Calculated properties

formula & symmetry & case & theory & cell volume per atom [Å3/atom] & measured \\
\hline
ZrTa2B4 & Immm & - & PBE & 10.9 & - \\
Bi2WBr2 & I4/mmm & - & PBE & 39.0 & - \\
Ga2NbSbO8 & P2 & - & r2SCAN & 10.6 & - \\
InAuPdCu & P3m1 & - & PBE & 19.6 & - \\
CuMn$_{5}$Ge$_{2}$O$_{12}$ & P1 & - & r2SCAN & 10.1 & - \\
Ti$_{2}$Li & I4/mmm & - & LDA & 16.8 & - \\
LaGa6 & Pm-3m & - & PBEsol & 28.1 & - \\
YBa$_{2}$Cu$_{3}$O$_{7}$ & Pmmm & +1% uniaxial strain along [100] & PBEsol & 13.1 & unstrained YBa2Cu3O7 (Pmmm): volume = 13.24 Å³/atom (diffraction) \\
Nb$_{3}$WAl$_{2}$C$_{2}$ & P3m1 & - & PBE & 14.3 & - \\
Au & - & - & WC & 17.4 & volume = 16.88 Å³/atom (293 K, diffraction) \\
Ca$_{4}$In$_{2}$N & I4$_{1}$/amd & - & r2SCAN+rVV10 & 24.5 & - \\
Ni$_{3}$Cd$_{2}$S$_{2}$ & R$\bar{3}$m & - & r2SCAN & 16.1 & - \\
ε-ZrH$_{2}$ & - & at 8 GPa & r2SCAN & 8.7 & ZrH2 (I4/mmm) at ambient pressure: volume = 9.13 Å³/atom (diffraction) \\
CaP$_{5}$ & P2$_{1}$/m & - & r2SCAN & 21.1 & - \\
ScInO$_{3}$ & Ibca & - & r2SCAN & 12.5 & - \\
NaPb$_{2}$Sn$_{2}$ & C2/m & - & r2SCAN+rVV10 & 28.6 & - \\
ZrCl$_{2}$ & P6$_{3}$/mmc & - & PBE & 25.4 & ZrCl2 (R3m): volume = 21.33 Å³/atom (diffraction) \\
GaB3As4 & P-43m & - & PBEsol & 15.8 & - \\
Zn$_{2}$SSe & P$\bar{6}$m2 & - & MACE-MPA-0 (machine-learned potential) & 18.0 & - \\
CoCl$_{2}$·2H$_{2}$O & C2/m & - & r2SCAN+rVV10 & 11.7 & volume = 12.02 Å³/atom (5 K, diffraction) \\
antifluorite Na$_{2}$Se & - & at 1 GPa & MACE-MPA-0 (machine-learned potential) & 25.9 & Na2Se (Fm-3m) at ambient pressure: volume = 26.31 Å³/atom (diffraction) \\
Er$_{2}$HfO$_{4}$Br$_{2}$ & Ccce & - & PBE & 19.0 & - \\
Hg$_{3}$BO$_{3}$ & R$\bar{3}$ & - & r2SCAN & 17.4 & - \\
kotulskite (PdTe) & P6$_{3}$/mmc & - & PET-OMAD-S (machine-learned potential) & 21.1 & volume = 21.17 Å³/atom (diffraction) \\